With r²SCAN, we obtain for tetragonal VRu2Pt in No. 123 a shear modulus of 180 GPa, a Young's modulus of 450 GPa, a Poisson ratio of 0.25, a density of 13.5 g/cm³, a hydrostatic bulk modulus of 300 GPa and a universal anisotropy index of 0.52. With r²SCAN, we obtain for rhombohedral Li6UPd12 in No. 148 a shear modulus of 31 GPa and a Young's modulus of 85 GPa. With r²SCAN+rVV10, we obtain for tetragonal silver orthosilicate (Ag4SiO4) in No. 86 a shear modulus of 13 GPa and a Young's modulus of 38 GPa. Calculations on Pd6AuBi in Fm-3m with r²SCAN yield a shear modulus of 34.7 GPa, a Young's modulus of 97.0 GPa, a Poisson ratio of 0.40, a density of 13.3 g/cm³, a hydrostatic bulk modulus of 161 GPa and a universal anisotropy index of 2.6. With r²SCAN+rVV10, we obtain for monoclinic Y3Pd7Au2 in No. 10 a shear modulus of 68 GPa and a Young's modulus of 177 GPa. Calculations on Li3Pd4 in I4/mmm with r²SCAN+rVV10 yield a shear modulus of 39 GPa and a Young's modulus of 104 GPa. Calculations on orthorhombic Ba2VAs3 in No. 62 with r²SCAN yield a shear modulus of 22 GPa and a Young's modulus of 56 GPa. Calculations on monoclinic AgV3O8 in No. 11 with r²SCAN yield a shear modulus of 29.0 GPa, a Young's modulus of 75.1 GPa, a Poisson ratio of 0.29, a density of 4.32 g/cm³, a hydrostatic bulk modulus of 45.2 GPa and a universal anisotropy index of 3.3. With r²SCAN, we obtain for monoclinic Ra2TiO4 in No. 14 a shear modulus of 29 GPa and a Young's modulus of 75 GPa. Calculations on orthorhombic Mg2NbO2F3 in No. 31 with r²SCAN yield a shear modulus of 58 GPa and a Young's modulus of 140 GPa. With r²SCAN, we obtain for rhombohedral U3Pt4 in No. 148 a shear modulus of 24 GPa and a Young's modulus of 69 GPa. Calculations on cubic Li2AgSn in No. 216 with r²SCAN yield a shear modulus of 27 GPa and a Young's modulus of 69 GPa. With r²SCAN, we obtain for YCu2Ga5 in Immm a shear modulus of 45.6 GPa, a Young's modulus of 118 GPa, a Poisson ratio of 0.29, a density of 7.05 g/cm³, a hydrostatic bulk modulus of 93.3 GPa and a universal anisotropy index of 0.19. Calculations on Ta3WNi2 in Fmm2 with r²SCAN yield a shear modulus of 124 GPa and a Young's modulus of 320 GPa. With r²SCAN, we obtain for orthorhombic MnNi4 in No. 65 a shear modulus of 100 GPa and a Young's modulus of 256 GPa. Experiment gives MnNi4 (alloy, Fm-3m) a Young's modulus of 191 GPa (nanoindentation). Calculations on WO2 in P42/mnm with r²SCAN+U yield a shear modulus of 99.3 GPa, a Young's modulus of 264 GPa, a Poisson ratio of 0.33, a density of 10.2 g/cm³, a hydrostatic bulk modulus of 256 GPa and a universal anisotropy index of 2.4. In the lab, WO2 (monoclinic, P21/c) shows a density of 10.82 g/cm³ (X-ray density).